DFT results

K2Sc6Te9 in P-3m1 / r2SCAN+rVV10 / bulk modulus 41 GPa
Ca2MgZnN in P4/mmm, no. 123 / SOGGA / bulk modulus 57 GPa
Ba2TiS4 in Pnma, no. 62 / r2SCAN+rVV10 / bulk modulus 39 GPa
Ca2GeO4 in Pnma, no. 62 / r2SCAN / bulk modulus 93 GPa
spinel Sn3N4 in Fd-3m, no. 227 / r2SCAN+rVV10 / bulk modulus 192 GPa; vs observed: bulk modulus 149 GPa (γ, spinel, equation of state)
TaRuPdPt in Pmmm, no. 47 / r2SCAN / bulk modulus 276 GPa
Pt4Ge3Si in Pm / r2SCAN / bulk modulus 164 GPa
Sc11ZrCo7B16 in P6/mmm, no. 191 / r2SCAN / bulk modulus 165 GPa
MoOF4 in P2_1/c, no. 14 / r2SCAN+rVV10 / bulk modulus 17 GPa
MnSb2F12 in P-1 / r2SCAN+U+rVV10 / bulk modulus 25 GPa
Al4SiO8 in C2/m, no. 12 / r2SCAN / bulk modulus 204 GPa; vs observed: Al4SiO8 (mullite, Pbam): bulk modulus 167.5 GPa (single crystal, 298 K, derived from single-crystal elastic constants, resonant ultrasound spectroscopy)
SnSi2Ge3 in P3m1 / PET-OMat-S (machine-learned potential) / bulk modulus 59 GPa
Mo2O4(PO4) in P212121 / r2SCAN+U / bulk modulus 65 GPa
Bi3SbS6 in R-3m / r2SCAN+rVV10 / bulk modulus 36 GPa
TiMoRu3Co3 in P4mm, no. 99 / PBEsol / bulk modulus 279 GPa
AgUF6 in P4_2/m, no. 84 / r2SCAN+U / bulk modulus 42 GPa
Mg(OH)2 in Fd-3m / r2SCAN / bulk modulus 52 GPa; vs observed: Mg(OH)2 (brucite (CdI2-type, trigonal), P-3m1): bulk modulus 39.6 GPa (300 K, synchrotron powder X-ray diffraction under pressure)
CrH2 in I4/mmm, no. 139 / r2SCAN / bulk modulus 100 GPa
LaPdGeP in P4/nmm, no. 129 / r2SCAN / bulk modulus 86 GPa
Ca2Zn2Al3 in C2/m / r2SCAN / bulk modulus 56 GPa
CoZn2Al6 in P-62m, no. 189 / SevenNet-0 (machine-learned potential) (remark: doubtful: it relaxed to a cell whose proportions differ from the given one's by over 8%) / bulk modulus 64 GPa
Ti6GaAs2 in P-62m, no. 189 / HSE06 / bulk modulus 146 GPa
SnSe2 in Fd-3m, no. 227 / r2SCAN+rVV10 / bulk modulus 40 GPa
VO2 in Cc, no. 9 / r2SCAN+U / bulk modulus 114 GPa; vs observed: VO2 (monoclinic M1, P21/c): bulk modulus 194 GPa (single crystal, 300 K, single-crystal XRD equation of state)